Calculated properties

Compound  Symmetry  Method  Result  experiment
CaAg2  Imma  DFT (r2SCAN)  direction-averaged coefficient of linear thermal expansion (CLTE) at 300 K 18.0 ppm/K; direction-averaged linear thermal expansivity at 300 K from a full quasi-harmonic calculation 20.0 ppm/K; electronic part of the thermal expansion 0.1 ppm/K; average Gruneisen parameter at 300 K 1.62; thermal pressure slope αV·KT at 300 K 2.9 MPa/K; relative volume increase due to zero-point motion 0.48 % of volume  -
Pb2O3  P21/c  DFT (r2SCAN)  direction-averaged coefficient of linear thermal expansion (CLTE) at 300 K 7.1 ppm/K; mean coefficient of linear thermal expansion from 300 to 1000 K 8.0 ppm/K; direction-averaged linear thermal expansivity at 300 K from a full quasi-harmonic calculation 7.4 ppm/K; average Gruneisen parameter at 300 K 0.71; thermal pressure slope αV·KT at 300 K 1.6 MPa/K; relative volume increase due to zero-point motion 0.47 % of volume  -
orthorhombic Zn2PN3  Cmc21, no. 36  DFT (r2SCAN)  direction-averaged coefficient of linear thermal expansion (CLTE) at 300 K 5.1 ppm/K; mean coefficient of linear thermal expansion from 300 to 1000 K 6.7 ppm/K; direction-averaged linear thermal expansivity at 300 K from a full quasi-harmonic calculation 5.2 ppm/K; average Gruneisen parameter at 300 K 1.10; thermal pressure slope αV·KT at 300 K 2.9 MPa/K; relative volume increase due to zero-point motion 0.78 % of volume  -
chalcopyrite CdSnAs2  -  r²SCAN+rVV10  direction-averaged coefficient of linear thermal expansion (CLTE) at 300 K 5.2 ppm/K; mean coefficient of linear thermal expansion from 300 to 1000 K 5.6 ppm/K; direction-averaged linear thermal expansivity at 300 K from a full quasi-harmonic calculation 5.4 ppm/K; average Gruneisen parameter at 300 K 0.64; thermal pressure slope αV·KT at 300 K 0.90 MPa/K; relative volume increase due to zero-point motion 0.30 % of volume  linear thermal expansion coefficient 4.7 10⁻⁶/K (300 K)
monoclinic In7GaO12  C2/c, no. 15  DFT (r2SCAN)  direction-averaged coefficient of linear thermal expansion (CLTE) at 300 K 7.0 ppm/K; mean coefficient of linear thermal expansion from 300 to 1000 K 8.3 ppm/K; direction-averaged linear thermal expansivity at 300 K from a full quasi-harmonic calculation 7.2 ppm/K; average Gruneisen parameter at 300 K 1.37; thermal pressure slope αV·KT at 300 K 3.5 MPa/K; relative volume increase due to zero-point motion 0.68 % of volume  -
cubic LaIr2  Fd-3m, no. 227  DFT (r2SCAN)  direction-averaged coefficient of linear thermal expansion (CLTE) at 300 K 8.6 ppm/K; mean coefficient of linear thermal expansion from 300 to 1000 K 8.8 ppm/K; direction-averaged linear thermal expansivity at 300 K from a full quasi-harmonic calculation 9.1 ppm/K; electronic part of the thermal expansion 0.1 ppm/K; average Gruneisen parameter at 300 K 2.20; thermal pressure slope αV·KT at 300 K 4.7 MPa/K  -
nickelphosphide (Ni3P)  -  DFT (r2SCAN)  direction-averaged coefficient of linear thermal expansion (CLTE) at 300 K 11.8 ppm/K; mean coefficient of linear thermal expansion from 300 to 1000 K 12.8 ppm/K; direction-averaged linear thermal expansivity at 300 K from a full quasi-harmonic calculation 12.6 ppm/K; electronic part of the thermal expansion 0.1 ppm/K; average Gruneisen parameter at 300 K 2.14; thermal pressure slope αV·KT at 300 K 7.6 MPa/K  linear thermal expansion coefficient 12.65 10⁻⁶/K (300 to 1073 K)
tetragonal BaO2  I4/mmm  DFT (r2SCAN)  direction-averaged coefficient of linear thermal expansion (CLTE) at 300 K 24.0 ppm/K; average Gruneisen parameter at 300 K 2.47; thermal pressure slope αV·KT at 300 K 5.3 MPa/K; relative volume increase due to zero-point motion 0.96 % of volume; V(300 K) 17.01 Å^3/atom; ρ(300 K) 5.51 g/cm³  volume 16.52 Å³/atom (diffraction), density 5.43 g/cm³ (tetragonal)